Computed values

Crystal & Symmetry & Case & Theory & Volume [Å³ per atom] & observed \\
\hline
Ba2SrF8 & C2/m & - & DFT-r2SCAN & 16 & - \\
CuAgCdSiS2Te2 & C2 & - & HISS & 25 & - \\
ordered In0.8Al0.2As & No. 8 & -1.5% (100) biaxial strain & DFT-PBEsol & 27 & - \\
AgGaO2 & C2/m & - & DFT (LDA) & 12 & AgGaO2 (Pna21): volume = 13.59 Å³/atom (293 K, diffraction) \\